{"compound": "orthorhombic CsNaTiO3", "space_group": "Cmcm, no. 63", "system": "point defect Nb_Ti", "method": "r2SCAN with HSE06 band edges", "remark": "further charges may be stable", "0–0 transition energy for hole capture starting from charge state 0 [eV]": 4.00, "Franck-Condon shift d_FC for capture of a hole by a center of charge 0 [eV]": 0.95, "⟨ħω⟩ (h⁺ capture, initial q = 0) [meV]": 74, "Huang–Rhys factor (lower bound) for hole capture in the 0 charge state": 12.7, "classical energy barrier for hole capture by multiphonon emission at charge 0 [eV]": 2.45, "luminescence peak if a centre of charge 0 captures a hole radiatively [eV]": 3.05}
{"compound": "5H-CaAlSi", "space_group": "P-6m2, no. 187", "method": "DFT-r2SCAN", "B_0 [GPa]": 59}
{"compound": "orthorhombic Mo2PtAu", "space_group": "Cmmm, no. 65", "method": "DFT-HSE06", "remark": "doubtful: it includes the strain energy of another functional's geometry", "formation enthalpy [eV per atom]": 0.08}
{"compound": "orthorhombic CaRhIr", "space_group": "Imma, no. 74", "system": "(013) surface", "method": "DFT-r2SCAN", "E_vac − E_F [eV]": 3.66}
{"compound": "monoclinic PtSc6Se3S2", "space_group": "C2/m, no. 12", "method": "DFT-r2SCAN", "Pt 5d partial density of states at the Fermi level per eV per Pt atom": 0.11, "Sc 3d partial density of states at the Fermi level per eV per Sc atom": 0.82, "Se 4p partial density of states at the Fermi level per eV per Se atom": 0.077, "S 3p partial density of states at the Fermi level per eV per S atom": 0.039}
{"compound": "hexagonal TiCrB4", "space_group": "P6/mmm, no. 191", "method": "DFT-r2SCAN", "EFG V_zz (Ti) [×10²¹ V/m²]": 2.13, "EFG asymmetry (Ti)": 0.00, "absolute value of the nuclear quadrupole coupling constant of titanium [MHz]": 12.7, "highest-frequency Ti NQR line [MHz]": 2.72, "EFG V_zz (Cr) [×10²¹ V/m²]": 3.18, "EFG asymmetry (Cr)": 0.00}
{"compound": "Cs3Sr2I2Cl5", "space_group": "I4/mmm", "method": "r2SCAN+rVV10 shifted to the HSE06 gap", "direct-transition absorption onset at α = 1 × 10⁴ cm⁻¹ [eV]": 5.32, "calculated absorption onset relative to the band gap [eV]": 0.06, "direct-transition absorption onset at α = 10 × 10⁴ cm⁻¹ [eV]": 6.12, "absorption coefficient at 589 nm from direct transitions [per μm]": 0.00, "η_max of an ideal 0.5 μm thick solar cell (direct transitions only) [%]": 0.0}
{"compound": "CoMnSc2O6", "space_group": "P21/c", "system": "at 600 K", "method": "r2SCAN+U", "100 × F_cubic/F_harmonic at classical thermal displacements": 20, "percentage contribution of four-phonon processes to the scattering of heat-carrying phonons": 20, "coherences' conductivity κ_C as a percentage of total lattice thermal conductivity": 41}
{"compound": "Sn3As2Se3S3", "space_group": "P1", "method": "DFT-PBEsol", "cell volume per atom [A^3/atom]": 25.8}
{"compound": "orthorhombic yttrium orthoaluminate", "space_group": "Imma, no. 74", "method": "DFT-r2SCAN", "lowest q = 0 optical phonon frequency ν_opt (minus sign if imaginary) [cm-1]": 102.8, "⟨ε_∞⟩": 3.935, "directionally averaged long-wavelength refractive index": 1.984, "observed": "YAlO3 (orthorhombic distorted perovskite (Pbnm), Pnma): electronic permittivity = 3.677 (single crystal, along a, 300 K, spectroscopic ellipsometry); YAlO3 (perovskite): refractive index = 1.94 (emission peak 347 nm)"}
{"compound": "CuFeO2", "space_group": "I-4m2", "method": "r2SCAN+U", "calculated energy gap [eV]": 1.48, "observed": "CuFeO2 (R-3m): optical gap = 1.47 eV (at an unstated temperature)"}
{"compound": "tetragonal LaAuGa6", "space_group": "P4/mmm, no. 123", "system": "under 10 GPa pressure", "method": "DFT-HSE06", "lowest q = 0 optical phonon frequency ν_opt (minus sign if imaginary) [cm-1]": 42.36}
{"compound": "orthorhombic CH3CsN2O", "space_group": "P212121, no. 19", "method": "r2SCAN+rVV10", "average on-site IFC (Cs) [N/m]": 39, "average on-site IFC (C) [N/m]": 863, "average on-site IFC (O) [N/m]": 379, "average on-site IFC (N) [N/m]": 675, "average on-site IFC (H) [N/m]": 253}
{"compound": "MoTi2C", "space_group": "Cmcm", "method": "PET-OMat-S (machine-learned potential)", "remark": "without LO-TO splitting", "top zone-centre optical mode [cm-1]": 514}
{"compound": "monoclinic Ba6Te2Se3S", "space_group": "C2/m, no. 12", "system": "hole carriers", "method": "r2SCAN+SOC", "thermopower S with 1e+18 carriers/cm³ at 600 K [uV/K]": 589, "thermopower S with 1e+19 carriers/cm³ at 600 K [uV/K]": 393, "thermopower S with 1e+20 carriers/cm³ at 600 K [uV/K]": 212, "thermopower S with 1e+21 carriers/cm³ at 600 K [uV/K]": 86}
{"compound": "tetragonal NH4AlI4", "space_group": "I41/a, no. 88", "method": "r2SCAN+rVV10", "mean Bader charge on nitrogen atoms [e]": -1.14, "mean Bader charge on hydrogen atoms [e]": 0.48, "mean Bader charge on aluminum atoms [e]": 2.20, "mean Bader charge on iodine atoms [e]": -0.74}